formula, space group, system, functional, calculated VBM–CBM gap [eV], observed
Br8Ga3K, "C2/m, no. 12", -, HSE06, 4.1, -
zinc-blende MgSe, F-43m, -, DD-r²SCANH, 4.6, "band gap 4.05 eV (zinc blende, 300 K)"
Au2Cs5IO, "Immm, no. 71", -, HSE06, 2.0, -
Fe53P, R32, -, r2SCAN, 0.0, -
BaS6SbTa, "P312, no. 149", -, HSE06, 0.9, -
Ge2BiSbSe5, Cm, +0.5% uniaxial strain along [100], evGW@r²SCAN, 0.3, -
C2H4N8O6, "P-1, no. 2", -, HSE06, 4.3, -
gadolinium manganite (GdMnO3), "Pnma, no. 62", -, HSE06, 2.2, "optical gap 1.2 eV (roughly, taken as an indirect gap, at an unstated temperature, from a Tauc plot of absorption, on a sol-gel sample)"
Ge2O7SrZr, "C2, no. 5", -, GW (G₀W₀@r²SCAN), 6.6, -
Cl8NaPu2, "P-1, no. 2", -, r²SCAN+U, 0.1, -
HfMoSe8Sn2, "C2/m, no. 12", -, PBEsol+DMFT, 0.0, -
AgF6IrMg, "P-31c, no. 163", -, HSE06, 4.0, -